First-principles data

Calculations on 6H-SrMnO3 with r²SCAN+U yield a calculated VBM–CBM gap of 1.86 eV. In the lab, SrMnO3 (4H hexagonal perovskite, P63/mmc) shows a band gap of 2.5 eV (film, UV-Vis transmission). Calculations on cubic ordered Ta0.5Nb0.5W (No. 216) (on the lattice of TaW2Mo) with DFT-PBEsol yield an average nearest-neighbor distance of 2.750 Å and a mean Nb-site bond distance (CN = 8) of 2.750 Å. Calculations on orthorhombic Au5 Cu6 Sb1 (No. 71) with DFT (r2SCAN) yield an average atomic basin volume of copper from Bader analysis of 11.3 Å3, an average atomic basin volume of gold from Bader analysis of 18.6 Å3 and an average atomic basin volume of antimony from Bader analysis of 19.4 Å3. Calculations on tetragonal In1 Pt2 U2 (No. 127) with DFT (r2SCAN) yield a resistivity × MFP, worst axis of 27.8 ×10⁻¹⁶ Ω m². With DFT (r2SCAN), we obtain for rhombohedral Ca3 Cu8 Ni1 (No. 166) a smallest copper–copper separation d_min of 2.48 Å, a dNN(Ni–Cu) of 2.57 Å and a dNN(Ca–Cu) of 2.95 Å. With DFT (r2SCAN), we obtain for the Pt3Ir/a-HfO2 interface (remark: a learned potential made the glass; this method failed a lab check: effective work function on HfO₂) an effective work function (EWF) of 4.995 eV. With DFT (r2SCAN), we obtain for monoclinic Ba1 O3 S1 (No. 11) an effective mass mn* for electrons 12° away from [101] of 0.84 mₑ, an effective mass mn* for electrons 8° away from [10−1] of 1.2 mₑ and an electron mass parallel to the b-axis of 1.2 mₑ. Calculations on orthorhombic C4 Rh1 Ti6 (No. 63) with DFT (r2SCAN) yield a plasma frequency ωp of 2.15 eV, an rms electron group velocity at EF of 2.66 ×10⁵ m/s, a bulk resistivity × electron mean free path of 31.2 ×10⁻¹⁶ Ω m², a minimum plasma frequency of 1.81 eV, a maximum Drude plasma frequency of 2.62 eV and a resistivity × MFP along the best axis of 23.4 ×10⁻¹⁶ Ω m². With DFT (r2SCAN), we obtain for scheelite SrWO4 (I41/a) (-3% uniaxial strain along [110]) a direction-averaged hole mass mh (harmonic mean) of 2.313 mₑ, a strain energy Es of 5.006 meV per atom and a uniaxial stress (+ tensile, − compressive) of -3.506 GPa. Calculations on triclinic Bi8 O48 Sr16 Ti1 Y7 (No. 1) with r²SCANh yield an atomic volume of 14.6 Å³ per atom. Calculations on Y3Ge5 on AlGaAs2(001) with DFT (r2SCAN) yield an interfacial energy of -0.15 J m⁻². With r²SCAN+rVV10, we obtain for Pnma Ni2Si (001) grown on P63/mmc NiSb (10-11) a work of separation (WoS) of 2.86 J m⁻², a shortest nearest-neighbour distance across the interface of 2.15 Å and a work function of Ni2Si minus that of NiSb of 0.08 eV.